According to a hybrid's calculation of manganese's light (HSE06 ΔSCF on r2SCAN+U's structure, scaled to measurement), MgBe2S3 (Cc) has a Mn²⁺ emission energy of 2.04 eV.